TiI2Cl (Amm2) | r2SCAN+U+rVV10 | calculated Eg^dir 1.44 eV | bandgap calculated with spin–orbit coupling (SOC) 1.40 eV
BFO (C2/c) | r2SCAN+U | calculated Eg^dir 2.64 eV | bandgap calculated with spin–orbit coupling (SOC) 2.35 eV
rock-salt BaO (Fm-3m) | HSE06 | calculated Eg^dir 3.32 eV | bandgap calculated with spin–orbit coupling (SOC) 3.28 eV; vs expt.: smallest direct gap 3.98 eV (NaCl type, single crystal, 2 K, direct gap at X point), band gap 4.2 eV (single crystal)
potassium iodate (R3c) | r2SCAN | calculated Eg^dir 3.32 eV; vs expt.: KIO3 (P1): optical gap 4.02 eV (single crystal, 298 K, optical absorption edge)
Sr8Ni3N8 (C2/m) | HSE06 | calculated Eg^dir 1.42 eV
TlGeTaS5 (P-1) | r2SCAN | calculated Eg^dir 1.09 eV | bandgap calculated with spin–orbit coupling (SOC) 1.04 eV
zinc-blende GaN (F-43m) | PBE+D3 | calculated Eg^dir 1.67 eV; vs expt.: band gap 3.23 eV (β, 300 K, direct)
ordered CsCdIn0.5Al0.5Te3 (C2) | HSE06 | calculated Eg^dir 2.13 eV | crystal density 4.78 g/cc | energy relative to competing phases 11 meV per atom
Tl2SnAs2Se6 (P-3) | HSE06 | calculated Eg^dir 1.39 eV | bandgap calculated with spin–orbit coupling (SOC) 1.11 eV | calculated lowest direct bandgap including spin-orbit interaction 1.36 eV; vs expt.: band gap 1.08 eV (powder, diffuse reflectance)
LiBiNpS4 (Imma) | HSE06 | calculated Eg^dir 1.78 eV
Ba2Pt7O18 (P-1) | r2SCAN | calculated Eg^dir 0.12 eV | bandgap calculated with spin–orbit coupling (SOC) 0.00 eV
N2H4·H2O (P3121) | HSE06 | calculated Eg^dir 6.46 eV | bandgap calculated with spin–orbit coupling (SOC) 6.40 eV